[HSE06 with spin–orbit coupling] Sc4C3 in I-43d, holes: S at carrier concentration 1e+18 cm⁻³ and T = 900 K = 540 uV/K, S at carrier concentration 1e+19 cm⁻³ and T = 900 K = 359 uV/K, S at carrier concentration 1e+20 cm⁻³ and T = 900 K = 175 uV/K
[r2SCAN+rVV10] CaRuO4 in I41/a, #88, +0.5% equibiaxial strain in (001): calculated minimum direct band gap = 0.878 eV
[r2SCAN] Au in Im-3m: ⟨d_NN⟩ = 2.836 Å, a-axis lattice constant = 3.275 Å, mean distance d_avg of the 8 nearest atoms from the Au site = 2.836 Å
[r2SCAN] Li3Mg4Ni in P4/mmm, #123: largest atom-resolved magnetic moment = 0.43 μ_B, J_s = 0.03 T, magnitude of the spin polarization at the Fermi level = 2 %, energy change from FM to the most stable non-FM ordering = 11 meV per magnetic atom
[r2SCAN] CaRhIrGa2 in P4/nmm, #129: K_0 = 125 GPa
[r2SCAN+U] CaLa2CoO6 in P21/c, #14: electron effective mass = 14.00 m0
[r2SCAN] Sr2Mg0.25Ca0.75WO6 in I4/m, #87, random solid solution (remark: The cell didn't keep the structure that is given, since the atoms of one kind of site moved 0.35 Å together, so its values are those of a distorted form): average volume per atom = 13.5 Å³/atom
[r2SCAN] In3GaN4 in Cm, #8 (remark: signs depend on the cell's orientation): e11 = 0.44 C/m², e12 = -0.59 C/m², e13 = 0.06 C/m², e15 = 0.63 C/m², e24 = 0.04 C/m², e26 = -0.45 C/m²
[r2SCAN] BaAl2Te4 in Cccm, #66: electron effective mass = 0.34 m0
[r2SCAN] CuAgGa2Se4 in Fmm2, #42: average volume per atom = 23.3 Å³/atom
[r2SCAN+U] Sr4Ti3MoO12 in C2/m, #12: VB1–VB2 splitting in the spin channel of the VBM = 0.01 eV
[HSE06] RbAgSe4 in P212121, As on Se's site, site 4a at 0.14 0.36 0.82: (0/+) level relative to the valence band maximum = 0.44 eV, (0/+) level's depth below the conduction band minimum = 1.51 eV, (-/0) level relative to the valence band maximum = 1.09 eV, (-/0) level's depth below the conduction band minimum = 0.85 eV
[PBEsol] monoclinic Ag2CO3: average volume per atom = 12.3 Å³/atom; vs experiment: volume = 12.57 Å³/atom (diffraction)
[HSE06 with spin–orbit coupling] orthorhombic ZnAs: relaxation-time-normalized electrical conductivity of the undoped crystal parallel to the a axis at 600 K = 0.0015 ×10¹⁸ per Ω m s, relaxation-time-normalized electrical conductivity of the undoped crystal parallel to the a axis at 900 K = 0.048 ×10¹⁸ per Ω m s, b-axis electrical conductivity per relaxation time σ/τ of the undoped material at 600 K = 0.0012 ×10¹⁸ per Ω m s, b-axis electrical conductivity per relaxation time σ/τ of the undoped material at 900 K = 0.039 ×10¹⁸ per Ω m s, intrinsic c-axis conductivity per unit relaxation time (σ_c/τ) at T = 600 K = 0.0016 ×10¹⁸ per Ω m s, intrinsic c-axis conductivity per unit relaxation time (σ_c/τ) at T = 900 K = 0.051 ×10¹⁸ per Ω m s
[PBEsol] Ba3TiSn2O9 in P-3m1, #164: lowest zone-center optical phonon frequency (negative if imaginary) = 93.67 cm^-1, average ε_∞ = 5.160, κ_l,avg (300 K) = 5.534 W/mK, κ_L (⊥ c, 300 K) = 5.600 W/mK, lattice thermal conductivity in the c direction at room temperature = 5.402 W/mK, isotopically pure lattice thermal conductivity κ_pure at room temperature, averaged over x, y and z = 5.564 W/mK
[r2SCAN+rVV10] Cd8Se7S in F-43m, #216: theoretical density = 5.51 g/cm3, decomposition energy (negative if stable) = 3 meV/atom, cohesive energy (E_coh) = 2.77 eV/atom
[HSE06] BaAl(BO3)F2 in P-62c, O on F's site: (0/+) level relative to the valence band maximum = 1.80 eV, (0/+) level's depth below the conduction band minimum = 6.50 eV, (-/0) level relative to the valence band maximum = 2.89 eV, (-/0) level's depth below the conduction band minimum = 5.41 eV
[r2SCAN+rVV10] NaAlS2 in I-42d, #122: theoretical density = 2.14 g/cm3, decomposition energy (negative if stable) = 5 meV/atom, cohesive energy (E_coh) = 4.17 eV/atom
[revPBE] A15 Nb3Sn: rigidity modulus μ of the isotropic aggregate = 28.0 GPa, E_iso = 79.2 GPa, ν (polycrystalline) = 0.416, stiffness matrix element C11 = 206 GPa, stiffness matrix element C12 = 134 GPa, stiffness matrix element C13 = 134 GPa; vs experiment: Young's modulus = 130 GPa (A15, polycrystal, 300 K, reacted layer, about 1-2 at.% Cu, slightly Sn-poor, vibrating reed), C11 = 253.8 GPa (single crystal, 300 K, 24.5 at.% Sn, ultrasonic), C12 = 112.4 GPa (A15, single crystal)
[r2SCAN+U] Ti3V2O9 (100) surface in C2/c, #15, top layer O, then Ti: surface energy = 1.08 J/m2
[r2SCAN with HSE06 band edges] Cd5OS4 in I-4m2, #119, F(S), Wyckoff position 4f (0, 0.5, 0.66): (0/+) level relative to the valence band maximum = 1.72 eV, (0/+) level's depth below the conduction band minimum = 0.02 eV
[r2SCAN] Ag3Al5 in Amm2: real permittivity ε′ at 633 nm = -26, ε_2 at 633 nm = 22
[r2SCAN+U] CuNiO2 in C2/m, #12: K_0 = 178 GPa
[r2SCAN+rVV10] P63mc MoN(10-10)/P42/nmc ZrO2(001) stack (remark: this method failed a lab check: work of separation): work of separation W_sep = 2.52 J/m2